With r2SCAN meta-GGA, we obtain for CeCrS3 (space group Pnma) (at T = 600 K) a 3rd-order/2nd-order force ratio in percent for thermal displacements with classical statistics of 22, a percentage contribution of four-phonon processes to the scattering of heat-carrying phonons of 9 and a percentage contribution of tunneling to thermal conductivity of 10. With r2SCAN+rVV10, we obtain for C8H7CoN3O2S2 (space group P-1) a 45 component of the elastic stiffness tensor in Voigt notation of -1.1 GPa, a 46 component of the elastic stiffness tensor in Voigt notation of 0.6 GPa and a 56 component of the elastic stiffness tensor in Voigt notation of -0.7 GPa. With r2SCAN+rVV10, we obtain for In(101) on YPO4(100) (zircon structure) (remark: this method failed a lab check: a work of adhesion's change between two substrates) an interface separation energy of 0.47 J m-2, a work of adhesion (lesser of the work of separation and twice the metal surface energy) of 0.47 J m-2 and an equilibrium contact angle of 95 degrees. Calculations on SrNiLiGa (space group R3m) with r2SCAN meta-GGA yield a density of 4.442 g/cm3, a mean NN distance of 2.615 Å, a lattice parameter along the a axis of 4.266 Å, a unit-cell parameter c of 15.86 Å and an average nearest-neighbor distance at the 6-coordinate Li site of 2.570 Å. Calculations on MgNi2Sn2 (space group Pmmn) with r2SCAN meta-GGA yield a mean Bader basin volume V_Bader of Mg of 5.8 Å3, a mean Bader basin volume V_Bader of Ni of 16.9 Å3 and a mean Bader basin volume V_Bader of Sn of 23.2 Å3. Calculations on Ge8SeTe7 (space group R3m) with HSE06 hybrid DFT yield a bandgap calculated with spin–orbit coupling (SOC) of 0.53 eV. Calculations on CuIn2PS2 (space group I-4m2) with r2SCAN + spin-orbit coupling (remark: The undoped crystal's own electrons and holes change the coefficient by 10 μV/K or more up to 10¹⁸ per cm³ at 300 K, up to 10¹⁹ at 600 K and up to 10²⁰ at 900 K, and the second set's often at heavier doping and lower temperature too. Those values, of which some even have their sign reversed, hang on the gap, and on giving electrons and holes the same relaxation time. r2SCAN usually makes a gap too narrow. HSE06 gives these bands a gap of 0.97 eV) yield an intrinsic a-axis thermopower at 300 K of -276 μV/K, an intrinsic a-axis thermopower at 600 K of -138 μV/K, an intrinsic a-axis thermopower at 900 K of -99 μV/K, a thermoelectric power of the undoped crystal parallel to the c axis at 600 K of -169 μV/K and a thermoelectric power of the undoped crystal parallel to the c axis at 900 K of -138 μV/K. With r2SCAN meta-GGA, we obtain for Au2Cu4Zn (space group I4/mmm) an unscreened Drude plasma energy of 5.89 eV, a lowest bare plasma energy over all polarisations of 5.52 eV, a −ε′/ε″ (633 nm) of 1.3, a percentage of solar radiation absorbed by an opaque slab of 24 %, a T_lum (film thickness 10 nm) of 35 % and a hyperbolic bandwidth of 0.00 eV. Calculations on the (11-20) surface of Pd2Ga2Al (space group P-3m1) with r2SCAN meta-GGA yield a surface energy σ of 1.23 J m-2. With r2SCAN meta-GGA, we obtain for GaPSr (space group Pnma) a K0 of 43 GPa. With r2SCAN+rVV10, we obtain for AuBaGeTe3 (space group P2_1/m) a DOS at the Fermi level of 0.55 per eV per atom. In the lab, SnO2 (P42/mnm) shows a volume of 11.92 Å³/atom (diffraction). Calculations on SnO2 (space group C2/m) with DFT (PBEsol) yield a mean atomic volume of 12.9 Å3/atom. Calculations on CeCl6Rb2Tl (space group P2_1/c) with HSE06 hybrid DFT yield a calculated energy band gap of 4.78 eV. With r2SCAN meta-GGA, we obtain for Cu2NiSi (space group F-43m) a magnetization M of 0.00 μB/atom. With r2SCAN meta-GGA, we obtain for Ti5Mn4 (space group P-3m1) a μ0M of 0.29 T and a spin polarisation P(EF) of -70 %. Calculations on an isolated sheet of CdI2-type S2Si (space group P-3m1) (thickness of 3 layers) with r2SCAN+rVV10 yield a calculated energy band gap of 1.72 eV. With r2SCAN+rVV10, we obtain for the SeSn3Te2(0001) surface (space group P-3m1) (top layer half a layer of Sn, then Te, Sn and Se) an isotropic surface stress f (tensile positive) of 0.4 N/m. Calculations on FrTcF8 (space group P4/nmm) with r2SCAN shifted to the HSE06 gap yield a calculated energy difference ΔE (absorption onset minus band gap) of 0.42 eV, a photon energy at which the direct absorption coefficient reaches 10 μm⁻¹ of 3.66 eV, a coefficient of direct absorption for 589 nm light of 0.00 per μm and an ideal solar cell efficiency for a 0.5 μm thick absorber with direct absorption only of 3.2 %. Calculations on a Cd0.4375Mg0.5625Se/Hg0.25Cd0.75S heterostructure, pseudomorphic on InP(001) with HSE06 + spin-orbit coupling yield a conduction band step from Cd0.4375Mg0.5625Se to Hg0.25Cd0.75S of -0.869 eV, a valence band step from Hg0.25Cd0.75S to Cd0.4375Mg0.5625Se of 0.021 eV, a calculated energy gap of Cd0.4375Mg0.5625Se of 2.450 eV and a calculated energy gap of Hg0.25Cd0.75S of 1.602 eV. With r2SCAN meta-GGA, we obtain for BiCuOS (space group C222_1) a distance between the nearest copper and sulfur atoms of 2.13 Å and a distance between the nearest bismuth and oxygen atoms of 2.31 Å. With r2SCAN meta-GGA, we obtain for CGe3Tb5 (space group P6_3/mcm) a Tb 5d PDOS per atom integrated over occupied states of 2.0, a Ge 4s PDOS per atom integrated over occupied states of 1.4, a Ge 4s-band center vs. EF (occupied states) of -7.97 eV, a Ge 4p PDOS per atom integrated over occupied states of 3.1, a Ge 4p-band center vs. EF (occupied states) of -1.72 eV and a C 2p PDOS per atom integrated over occupied states of 3.2. With r2SCAN meta-GGA, we obtain for BIn2LaRu2 (space group P4/mmm) a 11 component of the elastic stiffness tensor in Voigt notation of 287 GPa, a 12 component of the elastic stiffness tensor in Voigt notation of 74.9 GPa, a 13 component of the elastic stiffness tensor in Voigt notation of 66.6 GPa, a 33 component of the elastic stiffness tensor in Voigt notation of 205 GPa, a 44 component of the elastic stiffness tensor in Voigt notation of 71.9 GPa and a 66 component of the elastic stiffness tensor in Voigt notation of 94.3 GPa. Calculations on BaMgSe3Zn (space group Cmcm) with MVS yield a calculated energy band gap of 2.63 eV. Calculations on Zr4Pd2N (space group Fd-3m) with r2SCAN meta-GGA yield a ħω_p of 2.1 eV, a root mean square electron velocity on the Fermi surface of 0.21 ×10⁶ m/s, a density of states at the Fermi level for both spins of 0.63 per eV per atom, an Eliashberg coupling constant λ of 0.55, a transport EPC parameter of 0.55 and a phonon energy at which the cumulative transport electron-phonon coupling reaches half its total of 12 meV.